MnCo2PtNi4 in P4/mmm by HSE06 (remark: doubtful) → average volume per atom 12.3 A^3/atom
WCoRh in Imm2 by r2SCAN → average volume per atom 13.5 A^3/atom
CdHgSeS in R-3m, 4 + 4 superlattice by PET-OMAD-S (machine-learned potential) → average volume per atom 21.3 A^3/atom
GaAlNP in R3m, at 2 GPa by MACE-MPA-0 (machine-learned potential) → average volume per atom 15.5 A^3/atom
SmGaSb₂ in C222₁ by r2SCAN → average volume per atom 26.3 A^3/atom [experiment: volume = 25.77 Å³/atom (295 K, diffraction)]
TiWN3 in P2/m by r2SCAN → average volume per atom 10.2 A^3/atom
Zn (zinc) in P6₃/mmc by r2SCAN → average volume per atom 14.7 A^3/atom
Tl8HfMo6O24 in C2/m by r2SCAN → average volume per atom 18.1 A^3/atom
C₁₅H₁₆INO in P1̄ by r2SCAN+rVV10 → average volume per atom 10.1 A^3/atom
Ag2AuCu5 in Amm2, at 10 GPa by EAM (force field) → average volume per atom 13.1 A^3/atom
V₂Al in Cmcm, +1% biaxial strain in the (010) plane by PBEsol → average volume per atom 13.7 A^3/atom
RbPH₂Cl₈ in P1̄ by r2SCAN+rVV10 → average volume per atom 22.7 A^3/atom
Sr2Pd2Ag in Immm by r2SCAN → average volume per atom 24.4 A^3/atom
Sb4O2S2TeSe in Cm by BEEF-vdW → average volume per atom 26.4 A^3/atom
Cd₂ZnSe₂S in Cmc2₁ by r2SCAN → average volume per atom 25.4 A^3/atom
KPuSnS3 in P21/m by r2SCAN+rVV10 → average volume per atom 29.6 A^3/atom